Simulation summary

crystal  symmetry  system  observed  theory  remark  result
SrRuN<sub>3</sub>  P2/m  -  -  DFT-r2SCAN  -  principal EFG component V<sub>zz</sub> at the Sr site 4.13 ×10²¹ V/m²; electric field gradient asymmetry η at the strontium nucleus 0.59; Sr NQCC (absolute value) 30.5 MHz; highest nuclear quadrupole resonance frequency of strontium 4.93 MHz; principal EFG component V<sub>zz</sub> at the Ru site -10.5 ×10²¹ V/m²; electric field gradient asymmetry η at the ruthenium nucleus 0.67
MnFeF<sub>4</sub>  P2<sub>1</sub>/c  -  -  r2SCAN+U  -  principal EFG component V<sub>zz</sub> at the Mn site 3.40 ×10²¹ V/m²; electric field gradient asymmetry η at the manganese nucleus 0.09; Mn NQCC (absolute value) 27.1 MHz; highest nuclear quadrupole resonance frequency of manganese 8.12 MHz; principal EFG component V<sub>zz</sub> at the Fe site 17.0 ×10²¹ V/m²; electric field gradient asymmetry η at the iron nucleus 0.29
W<sub>2</sub>Nb<sub>2</sub>CN  P3m1  -  -  PET-MAD-S 1.6 (machine-learned potential)  -  volume per atom 13.1 A^3/atom
AlAs(001) contacted by Rh<sub>3</sub>Se<sub>8</sub>  -  -  -  r2SCAN with HSE06 band edges  this method failed its lab check  n-type SBH 1.00 eV; p-type SBH 0.99 eV
L12 Fe<sub>3</sub>Pt  -  -  -  DFT-r2SCAN  -  Fermi-level density of states 0.93 per eV per atom
MgAu<sub>2</sub>O<sub>4</sub>  I4<sub>1</sub>/amd  -  -  r2SCAN+U  -  volume per atom 14.5 A^3/atom
MgCd<sub>2</sub>ZnSO<sub>3</sub>  Pm  +0.8% uniaxial strain along [010]  -  HSE12s  -  volume per atom 15.7 A^3/atom
Rb3Li3As2  R-3m  -  -  r2SCAN+rVV10  -  principal EFG component V<sub>zz</sub> at the Li site -0.44 ×10²¹ V/m²; electric field gradient asymmetry η at the lithium nucleus 0.07; Li NQCC (absolute value) 0.427 MHz; highest nuclear quadrupole resonance frequency of lithium 0.214 MHz; principal EFG component V<sub>zz</sub> at the As site -0.90 ×10²¹ V/m²; electric field gradient asymmetry η at the arsenic nucleus 0.00
CuMn<sub>5</sub>Cl<sub>12</sub>  C2/m  -  -  r2SCAN+U+rVV10  -  ⟨V<sub>Bader</sub>⟩(Cu) 10.6 Å³; ⟨V<sub>Bader</sub>⟩(Mn) 11.2 Å³; ⟨V<sub>Bader</sub>⟩(Cl) 28.1 Å³
Tl<sub>2</sub>CuMnS<sub>4</sub>  Fddd  -  -  r2SCAN shifted to the HSE06 gap  -  refractive index n along [100] at λ = 589 nm 2.52; refractive index n<sub>b</sub> at 589 nm 2.91; n<sub>c</sub>(589 nm) 3.07
anatase TiO2  I41/amd  +4.5% shear strain between [001] and [100]  unstrained TiO2 (anatase, I41/amd): smallest direct gap 3.5 eV  MGGAC  -  calculated smallest direct gap 3.163 eV
Zn<sub>2</sub>Sn<sub>3</sub>O<sub>8</sub>  P6<sub>3</sub>mc  -  -  DFT-r2SCAN  -  ⟨V<sub>Bader</sub>⟩(Zn) 10.1 Å³; ⟨V<sub>Bader</sub>⟩(Sn) 10.1 Å³; ⟨V<sub>Bader</sub>⟩(O) 13.4 Å³
Ti<sub>2</sub>SiGeO<sub>8</sub>  I-4m2  -  -  DFT-r2SCAN  -  average electron effective mass 3.62 m₀
SrGeSe<sub>2</sub>  Pmc2<sub>1</sub>  -  -  DFT-r2SCAN  -  G-modulus 25 GPa; modulus of elasticity in tension 63 GPa
CuGa<sub>3</sub>As<sub>2</sub>Te<sub>2</sub>  P-4m2  neutral Te vacancy (VTe), Te-rich  -  r2SCAN+rVV10  -  formation energy 2.50 eV
sillenite Bi<sub>12</sub>TiO<sub>20</sub>  -  -  volume 16.09 Å³/atom (293 K, diffraction)  HSE06+D3  -  volume per atom 15.4 A^3/atom